Cs (bcc, Im-3m, 2 atoms per cell, 293 K) by measurement -> unit cell volume 232 Å³
TmMn2 (MgZn2 type, P63/mmc, 12 atoms per cell, X-ray powder diffraction) by measurement -> unit cell volume 204 Å³
SmCo9Si4 (I4/mcm, 56 atoms per cell, polycrystal, 295 K, powder X-ray diffraction) by measurement -> unit cell volume 696 Å³
RhSb3 (skutterudite, Im-3, 32 atoms per cell, X-ray diffraction) by measurement -> unit cell volume 784 Å³
KClO2 (Cmcm, 16 atoms per cell, 293 K, diffraction) by measurement -> unit cell volume 289 Å³
Cu3VS4 (sulvanite, P-43m, Z = 1, X-ray diffraction) by measurement -> unit cell volume 157 Å³
Al3Ni2 (hexagonal, P-3m1, 5 atoms per cell) by measurement -> unit cell volume 69 Å³
Mo3Al2C (beta-Mn type cubic, P4332, Z = 4, single crystal, 298 K, single-crystal X-ray diffraction) by measurement -> unit cell volume 324 Å³